Computed values

monoclinic Cu2PdSe3 (#12)
functional: r2SCAN
resistivity times mean free path along worst axis: 32.9 ×10⁻¹⁶ Ω m²

Ca2Ta2O7 (C2/m), interstitial H, in the growth that favours it most
functional: r2SCAN with HSE06 band edges
formation energy with Fermi level in mid gap: 0.87 eV

orthorhombic SeSn (#63)
functional: HSE06
calculated band gap: 0.78 eV
measured: SeSn (orthorhombic, Pnma): band gap 0.9 eV

orthorhombic BCoRu2(1 1 0) (#62)
functional: r2SCAN
surface energy: 2.65 J/m2

monoclinic Bi2CrS6Sb (#14)
functional: r2SCAN+rVV10
remark: the magnetic order is undecided
net magnetic moment: 0.30 μB/atom

trigonal CSc4(10-10) (#164), outermost layer 2 Sc, subsurface C
functional: r2SCAN
tensile surface stress averaged over directions: 0.6 N/m

tetragonal CdGeK2Te4 (#121)
functional: r2SCAN+rVV10
mean Bader basin volume (K): 21.4 Å³
mean Bader basin volume (Cd): 22.8 Å³
mean Bader basin volume (Ge): 19.6 Å³
mean Bader basin volume (Te): 44.1 Å³

HfCoRuIn (F-43m)
functional: r2SCAN
calculated band gap: 0.00 eV

hexagonal Na3P
functional: HSE06 + SOC
undoped Seebeck coefficient (a, 600 K): -708 μV/K
undoped Seebeck coefficient (a, 900 K): -443 μV/K
undoped Seebeck coefficient (c, 600 K): -863 μV/K
undoped Seebeck coefficient (c, 900 K): -571 μV/K

Ba2YAlO5 (P21/c)
functional: r2SCAN
bulk over shear modulus: 1.65
longitudinal sound speed: 5.32 km/s
transverse sound speed: 3.08 km/s
mean sound speed: 3.42 km/s
Debye temperature: 403 K
minimum lattice thermal conductivity: 1.0 W/(m K)

monoclinic BiSbSe3 (#11)
functional: r2SCAN+rVV10
net magnetic moment: 0.00 μB/atom

tetragonal Au2CaO4 (#88), La incorporated on the Ca sublattice, Δμ from equilibrium with the host's decomposition products
functional: r2SCAN with HSE06 band edges
remark: further charges may be stable
formation energy with Fermi level at valence band top (charge +1): -1.73 eV

triclinic Ag2Cl6CuMg (#1)
functional: r2SCAN shifted to the HSE06 gap
refractive index at 589 nm (at 9° from c): 2.47
refractive index at 589 nm (at 50° from a): 2.08
refractive index at 589 nm (at 34° from b): 2.74

tetragonal BaGa2MgZn (#119), ε_[110] = -1%, uniaxial
functional: r2SCAN
lowest optical phonon at the zone centre (negative if imaginary): 88.13 cm⁻¹

Ge–As–S glass (9 at.% Ge, 19 at.% As and 72 at.% S)
functional: r2SCAN+rVV10
remark: a learned potential made the glass; this method failed its lab check; its conductivities tend to be low
Allen-Feldman thermal conductivity (600 K): 0.176 W/(m K)

rhombohedral CsO8PuS2 (#148)
functional: r2SCAN+U
net magnetic moment: 0.42 μB/atom

orthorhombic La3Pt4Zn4(1 2 1) (#71)
functional: r2SCAN
work function: 3.54 eV

monoclinic Cu2Ni6Pt (#12)
functional: r2SCAN
volume: 11.3 Å³/atom

non-crystalline Ni–W (66 at.% Ni and 34 at.% W)
functional: r2SCAN
remark: a learned potential made the glass; some cells are partly ordered; not converged
thermopower at 300 K: 1.6 μV/K

orthorhombic Au2Si4Y3Zn2 (#71)
functional: r2SCAN
field gradient Vzz (Zn): -1.87 ×10²¹ V/m²
field gradient's asymmetry (Zn): 0.92
quadrupole coupling size (Zn): 5.51 MHz
highest NQR line (Zn): 1.47 MHz

trigonal MoS3SeW (#156)
functional: r2SCAN+rVV10
mean electron effective mass: 0.67 m_e

monoclinic SSe2Sn4Te (#10)
functional: r2SCAN + SOC
remark: The undoped crystal's own electrons and holes change the coefficient by 10 μV/K or more up to 10¹⁹ per cm³ at 300 K, up to 10²⁰ at 600 K and up to 10²⁰ at 900 K, and the second set's often at heavier doping and lower temperature too. Those values, of which some even have their sign reversed, hang on the overlap, and on giving electrons and holes the same relaxation time. r2SCAN can close a real gap. HSE06 gives these bands no gap
undoped conductivity over relaxation time (third, 300 K): 12 ×10¹⁸ per Ω m s
undoped conductivity over relaxation time (third, 600 K): 14 ×10¹⁸ per Ω m s
undoped conductivity over relaxation time (third, 900 K): 19 ×10¹⁸ per Ω m s

monoclinic Ge2O4Pt (#14)
functional: r2SCAN+rVV10
formation energy: -1.16 eV/atom

triclinic Al2CdS3Se (#1)
functional: r2SCAN
mean phonon frequency (Cd): 98 cm-1
mean phonon frequency (Al): 327 cm-1
mean phonon frequency (Se): 151 cm-1
mean phonon frequency (S): 255 cm-1

Ca3Ni7Zn2 (R-3m)
functional: r2SCAN
highest phonon energy: 33 meV

tetragonal Ga5LaRh (#123)
functional: r2SCAN
permittivity at 633 nm (ε1): -2.6
permittivity at 633 nm (ε2): 24

monoclinic GeS3Sn (#14)
functional: HSE06
calculated band gap: 2.17 eV
measured: band gap 2.23 eV

TiSi(210) [Pnma] on SnO2(100) [P4_2/mnm]
functional: r2SCAN+rVV10 with HSE06 band edges
remark: this method failed a lab check: a barrier's change between two metals on one substrate
electron barrier: -0.423 eV
hole barrier: 3.28 eV

orthorhombic BiBr6Rb3 (#62)
functional: r2SCAN+rVV10
energy above hull: 0.0 meV/atom
cohesive energy: 2.97 eV/atom
density: 4.25 g/cm³
formation energy with spin-orbit coupling: -1.535 eV/atom
measured: BiBr6Rb3 (phase not stated): density 4.19 g/cm³ (single crystal)

hexagonal AsPRb2Zn2 (#187), antisite As on the Zn sublattice, on the 1c lattice site with fractional coordinates 1/3, 2/3, 0
functional: r2SCAN+rVV10 with HSE06 band edges
remark: further charges may be stable
transition level above valence band (+1/0): 0.42 eV
transition level below conduction band (+1/0): 0.76 eV
transition level above valence band (0/-1): 0.90 eV
transition level below conduction band (0/-1): 0.28 eV

rhombohedral IReTh (#166)
functional: r2SCAN+rVV10
mean Bader basin volume (Th): 23.5 Å³
mean Bader basin volume (Re): 23.8 Å³
mean Bader basin volume (I): 45.5 Å³

orthorhombic MoO3Y (#62)
functional: r2SCAN+U
field gradient Vzz (Y): -10.3 ×10²¹ V/m²
field gradient's asymmetry (Y): 0.58
field gradient Vzz (Mo): 2.26 ×10²¹ V/m²
field gradient's asymmetry (Mo): 0.16
quadrupole coupling size (Mo): 1.20 MHz
highest NQR line (Mo): 0.359 MHz